Simulation summary

palladium(II) fluorosulfate (PdS2O6F2) [P-3] was studied in r2SCAN+rVV10, where its CV at 50 K equals 47 J/(mol K), its CV at 100 K equals 92 J/(mol K), its CV at 200 K equals 146 J/(mol K), its CV at 298 K equals 182 J/(mol K), its CV at 600 K equals 235 J/(mol K) and its CV at 1000 K equals 257 J/(mol K).
KGdMo2O8 [P-1] was studied in r²SCAN, where its CV at 50 K equals 52 J/(mol K), its CV at 100 K equals 118 J/(mol K), its CV at 200 K equals 191 J/(mol K), its CV at 298 K equals 228 J/(mol K), its CV at 600 K equals 274 J/(mol K) and its CV at 1000 K equals 289 J/(mol K).
Within r²SCAN, Au4P10Sn [R3m] is found to have a CV at 50 K of 102 J/(mol K), a CV at 100 K of 182 J/(mol K), a CV at 200 K of 282 J/(mol K), a CV at 298 K of 324 J/(mol K), a CV at 600 K of 360 J/(mol K) and a CV at 1000 K of 369 J/(mol K).
Within r²SCAN, BCuF5 [C2/c] is found to have a CV at 50 K of 33.6 J/(mol K), a CV at 100 K of 65.1 J/(mol K), a CV at 200 K of 102.9 J/(mol K), a CV at 298 K of 125.3 J/(mol K), a CV at 600 K of 156.1 J/(mol K) and a CV at 1000 K of 167.3 J/(mol K).
In4GeSb2Te [I-42m] was studied in r2SCAN+rVV10, where its CV at 50 K equals 92.8 J/(mol K), its CV at 100 K equals 152.0 J/(mol K), its CV at 200 K equals 184.8 J/(mol K), its CV at 298 K equals 192.8 J/(mol K), its CV at 600 K equals 197.6 J/(mol K) and its CV at 1000 K equals 199.2 J/(mol K).
Within r²SCAN, RuSeTe [P213] is found to have a CV at 50 K of 14.7 J/(mol K), a CV at 100 K of 43.5 J/(mol K), a CV at 200 K of 64.5 J/(mol K), a CV at 298 K of 69.9 J/(mol K), a CV at 600 K of 73.5 J/(mol K) and a CV at 1000 K of 74.4 J/(mol K).
Within r²SCAN, Tb3InN [Pm-3m] is found to have a CV at 50 K of 50.0 J/(mol K), a CV at 100 K of 84.5 J/(mol K), a CV at 200 K of 107.5 J/(mol K), a CV at 298 K of 116.0 J/(mol K), a CV at 600 K of 122.5 J/(mol K) and a CV at 1000 K of 124.0 J/(mol K).
Within r²SCAN, HfCuSn [P63mc] is found to have a CV at 50 K of 29.4 J/(mol K), a CV at 100 K of 55.5 J/(mol K), a CV at 200 K of 69.0 J/(mol K), a CV at 298 K of 72.0 J/(mol K), a CV at 600 K of 74.1 J/(mol K) and a CV at 1000 K of 74.7 J/(mol K).
Within r²SCAN, BCaFrO3 [P213] is found to have a CV at 50 K of 35.4 J/(mol K), a CV at 100 K of 62.4 J/(mol K), a CV at 200 K of 91.2 J/(mol K), a CV at 298 K of 107.4 J/(mol K), a CV at 600 K of 132.0 J/(mol K) and a CV at 1000 K of 142.2 J/(mol K).
CaFeP2O7 [P-1] was studied in r2SCAN+U, where its CV at 50 K equals 26 J/(mol K), its CV at 100 K equals 76 J/(mol K), its CV at 200 K equals 143 J/(mol K), its CV at 298 K equals 182 J/(mol K), its CV at 600 K equals 238 J/(mol K) and its CV at 1000 K equals 260 J/(mol K).
Ga4Ti2Zr [I4/mmm] was studied in r²SCAN, where its CV at 50 K equals 43.4 J/(mol K), its CV at 100 K equals 103.6 J/(mol K), its CV at 200 K equals 149.8 J/(mol K), its CV at 298 K equals 162.4 J/(mol K), its CV at 600 K equals 171.5 J/(mol K) and its CV at 1000 K equals 173.6 J/(mol K).
C12H2AgCl2N4 [P2/c] was studied in r2SCAN+rVV10, where its CV at 50 K equals 71 J/(mol K), its CV at 100 K equals 136 J/(mol K), its CV at 200 K equals 225 J/(mol K), its CV at 298 K equals 286 J/(mol K), its CV at 600 K equals 393 J/(mol K) and its CV at 1000 K equals 454 J/(mol K).
Within r²SCAN, Co3Ta [R-3m] is found to have a CV at 50 K of 19.6 J/(mol K), a CV at 100 K of 55.2 J/(mol K), a CV at 200 K of 84.4 J/(mol K), a CV at 298 K of 92.4 J/(mol K), a CV at 600 K of 98.0 J/(mol K) and a CV at 1000 K of 99.2 J/(mol K).
Within r2SCAN+rVV10, BaCu2S3SeSn [P1] is found to have a CV at 50 K of 76.0 J/(mol K), a CV at 100 K of 129.6 J/(mol K), a CV at 200 K of 172.8 J/(mol K), a CV at 298 K of 186.4 J/(mol K), a CV at 600 K of 196.0 J/(mol K) and a CV at 1000 K of 198.4 J/(mol K).
AgMgO4P [I-4] was studied in r²SCAN, where its CV at 50 K equals 32.9 J/(mol K), its CV at 100 K equals 59.5 J/(mol K), its CV at 200 K equals 97.3 J/(mol K), its CV at 298 K equals 120.4 J/(mol K), its CV at 600 K equals 154.0 J/(mol K) and its CV at 1000 K equals 165.9 J/(mol K).
Within r²SCAN, Ba2SrO3 [Fddd] is found to have a CV at 50 K of 44.4 J/(mol K), a CV at 100 K of 91.8 J/(mol K), a CV at 200 K of 127.8 J/(mol K), a CV at 298 K of 138.6 J/(mol K), a CV at 600 K of 147.0 J/(mol K) and a CV at 1000 K of 148.8 J/(mol K).
Within r²SCAN, Al2As2O7Sr [R32] is found to have a CV at 50 K of 44 J/(mol K), a CV at 100 K of 98 J/(mol K), a CV at 200 K of 170 J/(mol K), a CV at 298 K of 215 J/(mol K), a CV at 600 K of 270 J/(mol K) and a CV at 1000 K of 288 J/(mol K).
Within r2SCAN+rVV10, H3NdO9S2 [P21/c] is found to have a CV at 50 K of 39 J/(mol K), a CV at 100 K of 98 J/(mol K), a CV at 200 K of 170 J/(mol K), a CV at 298 K of 216 J/(mol K), a CV at 600 K of 291 J/(mol K) and a CV at 1000 K of 328 J/(mol K).
thallous arsenate (Tl3AsO4) [P63] was studied in r²SCAN, where its CV at 50 K equals 79.2 J/(mol K), its CV at 100 K equals 112.8 J/(mol K), its CV at 200 K equals 147.2 J/(mol K), its CV at 298 K equals 165.6 J/(mol K), its CV at 600 K equals 188.0 J/(mol K) and its CV at 1000 K equals 195.2 J/(mol K).
Cl7CsTi2 [P2/c] was studied in r2SCAN+U+rVV10, where its CV at 50 K equals 81 J/(mol K), its CV at 100 K equals 154 J/(mol K), its CV at 200 K equals 213 J/(mol K), its CV at 298 K equals 231 J/(mol K), its CV at 600 K equals 245 J/(mol K) and its CV at 1000 K equals 248 J/(mol K).
Within r²SCAN, AsO4Rh [I41md] is found to have a CV at 50 K of 9.0 J/(mol K), a CV at 100 K of 36.0 J/(mol K), a CV at 200 K of 78.6 J/(mol K), a CV at 298 K of 105.0 J/(mol K), a CV at 600 K of 135.0 J/(mol K) and a CV at 1000 K of 144.0 J/(mol K).
Within r²SCAN, RbGaH2 [Pnma] is found to have a CV at 50 K of 28.0 J/(mol K), a CV at 100 K of 42.0 J/(mol K), a CV at 200 K of 56.0 J/(mol K), a CV at 298 K of 66.0 J/(mol K), a CV at 600 K of 83.2 J/(mol K) and a CV at 1000 K of 92.0 J/(mol K).
Within r2SCAN+U, LaTi(PO4)2 [C2] is found to have a CV at 50 K of 31 J/(mol K), a CV at 100 K of 83 J/(mol K), a CV at 200 K of 155 J/(mol K), a CV at 298 K of 198 J/(mol K), a CV at 600 K of 259 J/(mol K) and a CV at 1000 K of 283 J/(mol K).
Experiment gives InTe (I4/mcm) a heat capacity of 50.68 J/(mol K) (298.15 K, adiabatic calorimetry). indium(II) telluride (InTe) [P-6m2] was studied in r2SCAN+rVV10, where its CV at 50 K equals 25.8 J/(mol K), its CV at 100 K equals 40.0 J/(mol K), its CV at 200 K equals 47.0 J/(mol K), its CV at 298 K equals 48.6 J/(mol K), its CV at 600 K equals 49.6 J/(mol K) and its CV at 1000 K equals 49.8 J/(mol K).